* Ba5Rh6Sb6 in No. 229: a learned potential, quasi-harmonic to first order, at constant pressure, on a structure that the potential relaxed and DFT didn't Cp at 300 K (MLIP) 420 J/(mol K)
* Ag2InGaS4 in I-4, element: Ag: a learned potential, harmonic, on a structure that the potential relaxed and DFT didn't first phononic band gap edge ratio from a machine-learned interatomic potential (upper/lower, 1 when there is no gap) 1.14, zero-point energy from a machine-learned potential 35.6 meV/atom, vibrational contribution to the entropy at T = 298 K (ML potential) 281.6 J/(mol K), average vibrational frequency of Ag from a machine-learning potential 71 cm-1, single-axis rms vibrational amplitude of silver at 298 K with a machine learning interatomic potential 0.175 Å
* Li2CaSnS4 in No. 121: a learned potential, harmonic, on a structure that the potential relaxed and DFT didn't first phononic band gap edge ratio from a machine-learned interatomic potential (upper/lower, 1 when there is no gap) 1.3, zero-point energy from a machine-learned potential 43.2 meV/atom, vibrational contribution to the entropy at T = 298 K (ML potential) 226.4 J/(mol K)
* cubic SrVO3 in No. 221, u: 12.0, j: 1.28, double counting: following, kelvin: 1200: PBEsol+DMFT at 1200 K with U = 12 eV and J = 1.28 eV, paramagnetic DMFT bandgap Eg in the PM phase 0.0 eV, m*/m_band (DMFT) 2.2, Sommerfeld coefficient γ per formula unit from DMFT 9.7 mJ/(mol K²), largest long-lived local moment along one axis in paramagnetic DMFT 0.9 μ_B, largest DMFT instantaneous local moment m_inst along the spin quantisation axis 1.71 μ_B; vs lab value: SrVO3 (Pm-3m): Sommerfeld coefficient = 8.2 mJ/(mol K²) (from about 0.5 to 20 K, by heat-pulse calorimetry, on a polycrystal)
* Pt4SiH2 in No. 123, element: H, at: M: a learned potential, harmonic, on a structure that the potential relaxed and DFT didn't first phononic band gap edge ratio from a machine-learned interatomic potential (upper/lower, 1 when there is no gap) 1.48, zero-point energy from a machine-learned potential 53.9 meV/atom, vibrational contribution to the entropy at T = 298 K (ML potential) 186.9 J/(mol K), MLIP minimum phonon frequency at M (imaginary modes shown as negative) 29 cm-1, average vibrational frequency of H from a machine-learning potential 580 cm-1, single-axis rms vibrational amplitude of hydrogen at 298 K with a machine learning interatomic potential 0.196 Å
* LiLuO2 in Pnma: PBEsol, quasi-harmonic to first order, at constant pressure, with the electrons' part, if any Cp at 300 K (PBEsol) 79.6 J/(mol K)
* HfAuGa in No. 187, element: Au: PBEsol, harmonic ratio of upper to lower edge frequency of the lowest phonon band gap (PBEsol, 1 if no gap) 1.23, zero-point vibrational energy calculated with PBEsol 24.4 meV/atom, vibrational contribution to the entropy at T = 298 K from DFT-PBEsol 118.5 J/(mol K), mean vibration frequency ⟨ω⟩ of gold atoms with the PBEsol functional 106 cm-1, mean force constant of Au (PBEsol) 158 N/m, 1D u_rms (Au, 0 K, PBEsol) 0.031 Å
* Na2Ag3Sb5Te10 in No. 12, temperature: 600: PET-OMAD, anharmonic (SCPH), on a structure that the potential relaxed and DFT didn't SCPH vibrational entropy S_vib at 600 K (MLIP) 1314 J/(mol K), SCPH stabilisation temperature with a machine-learned force field 0.0 K, lattice anharmonicity σ at 600 K (SCPH with a machine-learned force field, zero-point effects omitted) 0.50
* zinc blende CdSe in No. 216: PET-OMAD-S (machine-learned potential) direction-averaged CLTE at 300 K 3.205 ppm/K, thermodynamic Grüneisen parameter γth at 300 K 0.347, Cp(300 K) 48.20 J/(mol K), entropy S at T = 298.15 K 86.52 J/(mol K); vs lab value: CdSe (P63mc): linear thermal expansion coefficient = 3.8 10⁻⁶/K (300 K); CdSe (hexagonal, P63mc): standard entropy = 83.3 J/(mol K) (298 K); CdSe (wurtzite, P63mc): heat capacity = 49.6 J/(mol K) (298 K)
* NaInO2 in No. 166: DFT (LDA) entropy S at T = 298.15 K 84.84 J/(mol K)
* KAl(CO3)2 in No. 148: PBEsol, quasi-harmonic to first order, at constant pressure, with the electrons' part, if any Cp at 300 K (PBEsol) 154 J/(mol K)
* B2 YbZn: PBEsol, quasi-harmonic to first order, at constant pressure, with the electrons' part, if any Cp at 300 K (PBEsol) 51.6 J/(mol K)
* Na3GaGeO5 in No. 33: a learned potential, harmonic, at constant volume, on a structure that the potential relaxed and DFT didn't harmonic vibrational heat capacity at T = 298 K using a machine-learning force field (MLFF) 193 J/(mol K)
* PrIr2Si2 in P4/nmm: PBEsol, quasi-harmonic to first order, at constant pressure Cp at 300 K (PBEsol) 116.5 J/(mol K)
* K3LuSi2O6(OH)2 in P-1: r²SCAN, quasi-harmonic to first order, at constant pressure, with the electrons' part, if any r2SCAN isobaric heat capacity at 300 K 282 J/(mol K)
* Ba3Sr in No. 225: PET-OMAD-S (machine-learned potential) direction-averaged CLTE at 300 K 8.559 ppm/K, thermodynamic Grüneisen parameter γth at 300 K 0.316, Cp(300 K) 99.40 J/(mol K), entropy S at T = 298.15 K 251.84 J/(mol K)
* L12 Pd3Sn: PET-OMAD-S (machine-learned potential) lowest zone-center optical phonon frequency (negative if imaginary) 114.0 cm-1, direction-averaged CLTE at 300 K 12.88 ppm/K, thermodynamic Grüneisen parameter γth at 300 K 2.473, Cp(300 K) 99.00 J/(mol K), entropy S at T = 298.15 K 152.36 J/(mol K); vs lab value: linear thermal expansion coefficient = 12.8 10⁻⁶/K (293 K)
* Ba4BiNTe in No. 107, element: Ba: PBEsol, harmonic, at constant volume harmonic Cv(298 K) from PBEsol 168.7 J/(mol K)
* diamond cubic Si: DFT-PBE direction-averaged CLTE at 300 K 2.894 ppm/K, thermodynamic Grüneisen parameter γth at 300 K 0.473, Cp(300 K) 20.08 J/(mol K), entropy S at T = 298.15 K 19.53 J/(mol K); vs lab value: linear thermal expansion coefficient = 2.6 10⁻⁶/K (diamond structure, 298 K), Grüneisen parameter = 0.44 (diamond), heat capacity = 19.9 J/(mol K) (300 K), standard entropy = 4.5 cal/(mol K) (cubic)
* B2AlAs3 in No. 119: DFT-PBEsol lowest zone-center optical phonon frequency (negative if imaginary) 98.05 cm-1, direction-averaged CLTE at 300 K 4.407 ppm/K, basal-plane linear expansion coefficient α⊥ at 300 K 4.057 ppm/K, linear expansion coefficient α∥c at 300 K 5.108 ppm/K, thermodynamic Grüneisen parameter γth at 300 K 0.731, Cp(300 K) 116.76 J/(mol K)
* TlPdPSe4 in No. 136, element: Tl: a learned potential, harmonic, at constant volume, on a structure that the potential relaxed and DFT didn't harmonic vibrational heat capacity at T = 298 K using a machine-learning force field (MLFF) 161.0 J/(mol K)
* delafossite CuCrO2: PET-OMat, quasi-harmonic to first order, at constant pressure (on a structure that the potential relaxed and DFT didn't) Cp at 300 K (MLIP) 76.0 J/(mol K); vs lab value: heat capacity = 76.52 J/(mol K) (powder, 298.15 K, DSC and drop calorimetry)
* CsRb2SiF7 in No. 127, element: Rb: a learned potential, harmonic, on a structure that the potential relaxed and DFT didn't first phononic band gap edge ratio from a machine-learned interatomic potential (upper/lower, 1 when there is no gap) 1.13, zero-point energy from a machine-learned potential 51.7 meV/atom, vibrational contribution to the entropy at T = 298 K (ML potential) 328 J/(mol K), average vibrational frequency of Rb from a machine-learning potential 87 cm-1, single-axis rms vibrational amplitude of rubidium at 298 K with a machine learning interatomic potential 0.129 Å
* Pt2HgTe in No. 187, element: Te: PBEsol, harmonic ratio of upper to lower edge frequency of the lowest phonon band gap (PBEsol, 1 if no gap) 1, zero-point vibrational energy calculated with PBEsol 18.7 meV/atom, vibrational contribution to the entropy at T = 298 K from DFT-PBEsol 182.4 J/(mol K), harmonic Cv(298 K) from PBEsol 97.6 J/(mol K), mean vibration frequency ⟨ω⟩ of tellurium atoms with the PBEsol functional 114 cm-1, 1D u_rms (Te, 298 K, PBEsol) 0.085 Å
* Be2ZnCu3 in P-3m1: DFT-PBEsol direction-averaged CLTE at 300 K 15.05 ppm/K, thermodynamic Grüneisen parameter γth at 300 K 1.922, Cp(300 K) 135.96 J/(mol K), entropy S at T = 298.15 K 166.26 J/(mol K)
* Li3AsF6 in No. 12: r²SCAN+rVV10, harmonic upper bound over lower bound of the lowest forbidden phonon frequency range (DFT-r2SCAN, 1 if there is none) 1, r2SCAN-calculated energy of zero-point motion 58.1 meV/atom, r2SCAN vibrational entropy at 298 K 226 J/(mol K)
* half-Heusler HfNiSn in F-43m: DFT-PBEsol lowest zone-center optical phonon frequency (negative if imaginary) 173.1 cm-1, direction-averaged CLTE at 300 K 7.871 ppm/K, thermodynamic Grüneisen parameter γth at 300 K 1.559, Cp(300 K) 71.46 J/(mol K), entropy S at T = 298.15 K 99.27 J/(mol K)
* LiAl(CN2)2 in No. 60: r²SCAN+D4, harmonic, at constant volume harmonic phonon specific heat Cph at 298 K using the r2SCAN functional 123.2 J/(mol K)
* face-centered cubic K: DFT-PBEsol (remark: doubtful) direction-averaged CLTE at 300 K 59.46 ppm/K, thermodynamic Grüneisen parameter γth at 300 K 1.123, Cp(300 K) 26.86 J/(mol K), entropy S at T = 298.15 K 61.46 J/(mol K); vs lab value: K (Im-3m): Grüneisen parameter = 1.34 (298 K, from thermal expansion data), heat capacity = 29 J/(mol K) (273 K), standard entropy = 15.2 cal/(mol K) (298 K, heat capacity integration); K (bcc, Im-3m): linear thermal expansion coefficient = 83 10⁻⁶/K (293 K)
* InGaN2 in R3m: PET-OMAD-S (machine-learned potential) entropy S at T = 298.15 K 80.12 J/(mol K)
* LaNi2P2 in No. 139: DFT-PBEsol lowest zone-center optical phonon frequency (negative if imaginary) 100.8 cm-1, direction-averaged CLTE at 300 K 13.94 ppm/K, thermodynamic Grüneisen parameter γth at 300 K 2.238, Cp(300 K) 118.75 J/(mol K), entropy S at T = 298.15 K 149.75 J/(mol K)
* CaPd2Si2 in No. 139: PET-OMAD-S (machine-learned potential) lowest zone-center optical phonon frequency (negative if imaginary) 119.4 cm-1, direction-averaged CLTE at 300 K 14.59 ppm/K, thermodynamic Grüneisen parameter γth at 300 K 2.099, Cp(300 K) 117.30 J/(mol K), entropy S at T = 298.15 K 151.45 J/(mol K)